{"compound": "Pd4TiZr2As4", "space_group": "#6", "method": "r2SCAN with spin–orbit coupling", "remark": "The undoped crystal's own electrons and holes change the coefficient by 10 μV/K or more up to 10²⁰ per cm³ at 300 K, up to 10²¹ at 600 K and up to 10²¹ at 900 K, and the second set's often at heavier doping and lower temperature too. Those values, of which some even have their sign reversed, hang on the overlap, and on giving electrons and holes the same relaxation time. r2SCAN can close a real gap. HSE06 gives these bands no gap", "intrinsic Seebeck coefficient at room temperature with DOS scattering [μV K⁻¹]": 16, "intrinsic Seebeck coefficient at 600 K with DOS scattering [μV K⁻¹]": 27, "intrinsic Seebeck coefficient at 900 K with DOS scattering [μV K⁻¹]": 35}
{"compound": "Ni9LaGe4", "space_group": "#140", "method": "r2SCAN", "mass per unit volume [g/cc]": 8.68, "decomposition energy (negative if stable) [meV/atom]": 12, "E_coh [eV atom⁻¹]": 4.77, "electronic DOS g(E_F) [per eV per atom]": 0.83}
{"compound": "Au2NiLa8", "space_group": "#12", "method": "r2SCAN", "shear modulus G [GPa]": 14.0, "elastic modulus (E) [GPa]": 37.3, "Poisson's ratio ν": 0.33, "mass per unit volume [g/cc]": 7.86, "hydrostatic bulk modulus [GPa]": 37.3, "universal anisotropy index A^U": 1.3}
{"compound": "PbSHBr", "space_group": "#12", "method": "r2SCAN+rVV10", "EFG V_zz (Pb) [×10²¹ V/m²]": 25.5, "Pb-site field-gradient asymmetry parameter": 0.07, "EFG V_zz (H) [×10²¹ V/m²]": 2.12, "H-site field-gradient asymmetry parameter": 0.02, "unsigned quadrupole coupling constant (QCC) of H [MHz]": 0.147, "max. NQR freq. (H) [MHz]": 0.111}
{"compound": "HgCd3Cl8", "space_group": "R-3m", "system": "interstitial Hg", "method": "r2SCAN+rVV10 with HSE06 band edges", "remark": "further charges may be stable", "PL FWHM (300 K, hole capture, initial charge +1) [eV]": 0.43}
{"compound": "Li3LuI6", "space_group": "C2", "method": "r2SCAN+rVV10", "Lu 5d orbital occupancy per atom": 1.9, "Lu 4f orbital occupancy per atom": 14, "lutetium 4f band centre (filled states only, valence band top at zero) [eV]": -4.28, "I 5p orbital occupancy per atom": 5.5, "iodine 5p band centre (filled states only, valence band top at zero) [eV]": -1.44}
{"compound": "CrGa2NiO6", "space_group": "#15", "system": "for T = 600 K", "method": "r2SCAN+U", "cubic force at classical thermal amplitudes (% of harmonic)": 22, "percentage contribution of four-phonon processes to the scattering of heat-carrying phonons": 6, "percentage contribution of tunneling to thermal conductivity": 7}
{"compound": "Ti4InNa2Rb2SbTe8", "space_group": "#8", "system": "double counting: fixed, kelvin: 600", "method": "PBEsol+DMFT at 600 K with a fixed double counting", "minimum of the magnetic-ion character at the VBM and at the CBM (DMFT, 0 if gapless or if the gap is set by a wide band) [%]": 0.00}
{"compound": "Al2CoMn", "space_group": "#123", "method": "r2SCAN", "volume-normalized absorption cross section of a small nanosphere in water (400–700 nm) [μm²/μm³]": 17, "volume-normalized absorption cross section of a small nanosphere in water (700–1350 nm) [μm²/μm³]": 7.0}
{"compound": "Rh2La2Ca", "space_group": "#127", "method": "r2SCAN", "remark": "metallic, and in good metals electrons carry most of the heat", "ratio of bulk to shear moduli (K/G)": 4.01, "longitudinal wave velocity [km s⁻¹]": 3.57, "transverse sound velocity [km s⁻¹]": 1.54, "average speed of sound [km s⁻¹]": 1.74, "T_Debye [K]": 177, "κ_min [W m⁻¹ K⁻¹]": 0.43}
{"compound": "β-cadmium diphosphide", "space_group": "#96", "method": "HSE06", "calculated direct gap E_g^dir [eV]": 2.30, "observed": "band gap 2.02 eV (single crystal, 293 K)"}
{"compound": "MoMg2KF8", "space_group": "#12", "method": "HSE06", "calculated direct gap E_g^dir [eV]": 4.66}
{"compound": "V5NaBr12", "space_group": "#1", "method": "r2SCAN+U+rVV10", "formation enthalpy [eV atom⁻¹]": -1.23}
{"compound": "ZnLi6F8", "space_group": "#225", "method": "r2SCAN", "electron band mass [m_0]": 0.74}
{"compound": "NiV", "space_group": "#51", "method": "r2SCAN", "largest sphere-integrated spin magnetic moment [μB]": 0.96}
{"compound": "AlRhTa", "space_group": "#74", "system": "in the TaCuAl lattice", "method": "HSE06", "frequency of the lowest Γ-point optical mode (negative values denote imaginary frequencies) [1/cm]": -69.48}
{"compound": "InTaTiC", "space_group": "#187", "method": "r2SCAN", "unscreened Drude ħω_p [eV]": 3.10, "minimum principal-axis bare plasma energy ħω_p,min [eV]": 2.37, "lowest bulk plasmon energy [eV]": 16.59, "absorptance averaged over the solar spectrum in the opaque limit [%]": 48, "VLT (10 nm film) [%]": 25, "spectral width of the indefinite-permittivity range [eV]": 0.00}
{"compound": "W3Te4Se2", "space_group": "C2/c", "system": "temperature: 900, bands: hse06, carriers: electrons, doping: 19", "method": "AMSET without the carriers' screening of phonons (r2SCAN's bands fitted to HSE06's, with spin-orbit coupling)", "μ_e (AMSET, 900 K) [cm²/Vs]": 82, "electron mobility μ_e at 900 K along the second-highest-mobility axis (AMSET) [cm²/Vs]": 94, "POP share of the total electron scattering rate at 900 K (pure crystal) [%]": 72, "electron POP scattering rate at 900 K (undoped crystal) [per ps]": 16.5, "electron drift mobility μ computed using AMSET at a carrier density of 10¹⁹ cm⁻³ and 900 K [cm²/Vs]": 48, "n-type electrical conductivity from AMSET at a carrier density of 10¹⁹ cm⁻³ and T = 900 K [S/cm]": 76}
{"compound": "In4PdYb", "space_group": "#63", "method": "r2SCAN", "N(E_F) including spin-orbit coupling [per eV per atom]": 0.81}
{"compound": "Al in Cu at 900 K", "method": "r2SCAN", "intergranular segregation free energy [eV]": -0.152, "strongest segregation energy [eV]": -0.232, "volume change per solute atom [Å³]": 2.64}
{"compound": "AlCuIrCa2", "space_group": "#44", "method": "r2SCAN", "stiffness matrix element C44 [GPa]": 28.1, "stiffness matrix element C55 [GPa]": 45.9, "stiffness matrix element C66 [GPa]": 28.9}
{"compound": "VThO4F", "space_group": "#12", "method": "r2SCAN", "NN V–O separation [Å]": 1.68, "NN Th–O separation [Å]": 2.32, "NN Th–F separation [Å]": 2.35}
{"compound": "Co3Mo4Ti", "space_group": "#166", "system": "double counting: fixed, kelvin: 600", "method": "PBEsol+DMFT at 600 K with a fixed double counting", "minimum of the magnetic-ion character at the VBM and at the CBM (DMFT, 0 if gapless or if the gap is set by a wide band) [%]": 0.00}
{"compound": "film of tetragonal AlInP2(100) [zincblende (110)] on hexagonal GdInO3(11-20)", "method": "r2SCAN+rVV10 with HSE06 band edges", "remark": "4f levels left out", "valence band discontinuity ΔE_v (positive if higher in AlInP2) [eV]": 2.45, "conduction band discontinuity ΔE_c (positive if higher in AlInP2) [eV]": 1.10}
{"compound": "Al2Ba2Si2O8Te", "space_group": "#148", "method": "r2SCAN", "net spin moment [Bohr magnetons per atom]": 0.00}
{"compound": "NiCo2Si", "space_group": "#119", "method": "r2SCAN", "average QTAIM atomic volume of Co [Å³]": 10.2, "average QTAIM atomic volume of Ni [Å³]": 10.5, "average QTAIM atomic volume of Si [Å³]": 11.1}
{"compound": "Sn3Ir2RhY3", "space_group": "#189", "method": "r2SCAN", "Re ε_r at 633 nm wavelength": 8.4, "imaginary part of the dielectric function at 633 nm": 14}
{"compound": "BiLi6Sb", "space_group": "#166", "method": "r2SCAN", "energy above hull (E_hull) [meV/atom]": 10, "E_coh [eV atom⁻¹]": 2.46, "mass per unit volume [g/cc]": 4.26, "formation energy per atom including spin-orbit coupling [eV atom⁻¹]": -0.664}
{"compound": "MnCoLiO4", "space_group": "#91", "method": "r2SCAN+U", "remark": "the magnetic order is undecided", "net spin moment [Bohr magnetons per atom]": 0.43}
{"compound": "ZrHf2Se4Te2", "space_group": "#8", "method": "r2SCAN+D3(BJ)", "formation enthalpy [eV atom⁻¹]": -1.37}
{"compound": "AlGa2Au4Ba", "space_group": "#166", "method": "r2SCAN", "formation enthalpy [eV atom⁻¹]": -0.45}
{"compound": "PuAg2O4", "space_group": "#10", "method": "r2SCAN shifted to the HSE06 gap", "calculated onset energy in excess of the band gap E_g [eV]": 0.02, "photon energy at which the direct absorption coefficient reaches 10 μm⁻¹ [eV]": 2.11, "α_direct at λ = 589 nm [per μm]": 9.4, "ideal PCE at 0.5 μm absorber thickness (direct transitions only) [%]": 25.3}